r2SCAN meta-GGA run on rhombohedral Na2BaV2O7 (R32) finished: quadrupole coupling size (Ba) = 38.1 MHz, highest NQR line (Ba) = 19.1 MHz, field gradient Vzz (V) = 3.03 ×10²¹ V/m², field gradient's asymmetry (V) = 0.00, quadrupole coupling size (V) = 3.81 MHz, highest NQR line (V) = 0.817 MHz
r2SCAN meta-GGA run on C15 TiFe2 finished: bulk modulus = 146 GPa; vs expt.: TiFe2 (P63/mmc): bulk modulus = 193 GPa (powder, energy-dispersive XRD in diamond anvil cell)
rev-vdW-DF2 run on rhombohedral SbN9 (R-3) finished: hole mass (harmonic mean over directions) = 1.556 m_e
r2SCAN+rVV10 run on rhombohedral Sn4BiSb2 (R-3m) finished: colour CIELAB (L*) = 95, colour CIELAB (a*) = 0.00, colour CIELAB (b*) = 0.00, colour CIELAB (C*) = 0.00
r2SCAN meta-GGA run on hexagonal Sc6RhSb2 (P-62m) finished: Curie temperature = 243 K, mean field temperature = 321 K, Curie Weiss temperature = 321 K, magnon bandwidth = 230 meV
r2SCAN meta-GGA run on tetragonal Ru3CoNiSi5 (P4mm), P = 8 GPa finished: density of states within about 0.2 eV of the Fermi level = 0.269 states/eV per atom
HSE06 hybrid DFT run on SnSbSe (Pnna), on the lattice of SnAsSe finished: calculated band gap = 1.4 eV
r2SCAN+rVV10 run on Cu(100) (Fm-3m)/CaSnO3(010) (Pnma) junction finished: shortest distance across = 1.99 Å, interface dipole = -0.0716 eV
r2SCAN+rVV10 run on SrSn2O3 (Pcca), 119Sn Mössbauer spectrum finished: isomer shift against CaSnO3 or SnO2 (Sn) = 2.68 mm/s, quadrupole splitting (Sn) = 1.94 mm/s, field gradient Vzz (Sn) = -23.0 ×10²¹ V/m², field gradient's asymmetry (Sn) = 0.31
HSE06 hybrid DFT run on MgZrN2 (I41/amd) finished: calculated smallest direct gap = 1.606 eV
r2SCAN+U run on Ba2ZnNpO6 (Fm-3m) finished: electrons per atom (filled shells, Ba 5p) = 5.9, band centre from the valence band top (filled shells, Ba 5p) = -11.05 eV, electrons per atom (filled shells, Zn 3d) = 9.9, band centre from the valence band top (filled shells, Zn 3d) = -4.65 eV, electrons per atom (filled shells, Np 6d) = 1.8, band centre from the valence band top (filled shells, Np 6d) = -3.33 eV
r2SCAN meta-GGA run on Y2FeC2 (C2/m) finished: volume = 16 Å³ per atom
r2SCAN with HSE06 band edges run on tetragonal strontium tungstate (SrWO4) (P4/nbm) finished: p type limit above valence band = 1.12 eV
r2SCAN+rVV10 run on IrSbSe4 (C2/m), at 300 K finished: frequency below which heat is carried in 100 nm grains (50%) = 70 cm-1, frequency below which heat is carried in 100 nm grains (90%) = 127 cm-1
r2SCAN meta-GGA run on YSc3 (Cmcm) finished: states at the Fermi level per eV per atom of its element (Y 4d) = 0.79, states at the Fermi level per eV per atom of its element (Sc 3d) = 0.78
GAM run on trigonal Li2RhO2F (P-3m1), neutral point defect V_{Rh}, 54-site supercell finished: net spin moment of the cell = 3 μB, largest spin moment on one atom = 0.285 μB
AM05 run on YCu (Cmcm), on the lattice of YAu finished: calculated band gap = 0.0 eV; vs expt.: unstrained YCu (B2 (CsCl type), Pm-3m): band gap = 0 eV (a metal, no gap)
r2SCAN meta-GGA run on tetragonal MnGaAl2 (P42/mnm) finished: density = 4.56 g/cm³, energy above competing phases = 65 meV/atom, cohesive energy = 3.45 eV/atom, states at Fermi level = 0.06 per eV per atom
r2SCAN+U run on YMo2F11 (Ibam) finished: electrons per atom (filled shells, Y 4d) = 0.9, band centre from the valence band top (filled shells, Y 4d) = -4.76 eV, electrons per atom (filled shells, Mo 4d) = 3.4, band centre from the valence band top (filled shells, Mo 4d) = -3.85 eV, electrons per atom (filled shells, F 2p) = 5.6, band centre from the valence band top (filled shells, F 2p) = -4.00 eV
DFT-LDA run on monoclinic Ag2B2S3Se (C2), point defect As_{S} (site 2 of 2), sublattice concentration 1/12 (remark: doubtful) finished: net spin moment of the cell = 0.067 μB, largest spin moment on one atom = 0.014 μB
r2SCAN meta-GGA run on (100) tetragonal TbCu4Al8 surface (I4/mmm), TbAl4-terminated, with Al beneath and, on the other side, Al-terminated, with Al and 4 Cu beneath finished: mean surface energy = 1.11 J/m², mean tensile surface stress averaged over directions = 2.4 N/m
PBEsol+DMFT run on LaFeO3 (Imma), neutral Fe vacancy, 40-atom cell finished: largest lasting moment of a d shell in the paramagnet = 4.479 μB, largest instantaneous moment of a d shell = 4.535 μB
r2SCAN+rVV10 run on In(110) (I4/mmm)/Bi(01-12) (R-3m) junction, fit 3 finished: work of separation = 0.731 J/m², shortest distance across = 3.15 Å, contact potential = 0.0630 eV
HSE06+D3(BJ) run on Bi2Te3-type diindium tritelluride (R-3m), uniaxial strain ∥ [11-20]: +4.5% finished: volume = 29 Å³ per atom; vs expt.: unstrained In2Te3 (F-43m): volume = 35.18 Å³/atom (diffraction)
HSE06 hybrid DFT run on rhombohedral BiRhF6 (R-3) finished: electronic permittivity = 3.03, refractive index = 1.74, birefringence = 0.062, reflectance below the gap = 0.073, electronic polarisability = 11.3 Å³ per formula unit
rVV10 run on monoclinic CCl3F3Si (C2/m), uniaxial strain ∥ [100]: +2.4% finished: electron effective mass = 1.95 electron masses
r2SCAN+SOC run on orthorhombic Bi2OS2 (Cmc21), electrons (remark: The undoped crystal's own electrons and holes change the coefficient by 10 μV/K or more up to 10¹⁸ per cm³ at 900 K, and the second set's often at heavier doping and lower temperature too. Those values hang on the gap, and on giving electrons and holes the same relaxation time. r2SCAN usually makes a gap too narrow. HSE06 gives these bands a gap of 1.29 eV) finished: Seebeck coefficient at 600 K (doping 1e+18 per cm³) = -470 μV/K, Seebeck coefficient at 600 K (doping 1e+19 per cm³) = -277 μV/K, Seebeck coefficient at 600 K (doping 1e+20 per cm³) = -122 μV/K, Seebeck coefficient at 600 K (doping 1e+21 per cm³) = -82 μV/K
r2SCAN+rVV10 with HSE06 band edges run on monoclinic MgBe2Te3 (Cc), point defect Te_{i} finished: transition level above valence band (+2/+1) = 0.39 eV, transition level below conduction band (+2/+1) = 2.37 eV, transition level above valence band (+1/0) = 0.52 eV, transition level below conduction band (+1/0) = 2.24 eV, transition level above valence band (0/-1) = 2.01 eV, transition level below conduction band (0/-1) = 0.75 eV
r2SCAN meta-GGA run on tetragonal Sr2MgNSb (P4/mmm) finished: volume = 24 Å³ per atom
r2SCAN+U+rVV10 run on monoclinic Mn5FeO12 (C2/m) finished: electron mass within layers = 1.5 m_e, electron density of states mass = 1.9 m_e, effective density of conduction states at 300 K = 6.4e+19 per cm³, distance to the next conduction band of its spin = 0.03 eV, distance to the conduction bottom of the other spin = 0.20 eV, hole mass = 4.6 m_e
DFT (PBE) run on α-Ce3Al finished: lattice constant a = 6.702 Å, lattice constant c = 5.337 Å; vs expt.: a = 7.04, c = 5.451 Å (α, hexagonal)
r2SCAN+rVV10 run on RbAs (P212121) finished: shear modulus = 8.5 GPa, Young's modulus = 22.1 GPa, Poisson ratio = 0.30, density = 3.94 g/cm³, hydrostatic bulk modulus = 18.2 GPa, universal anisotropy index = 0.86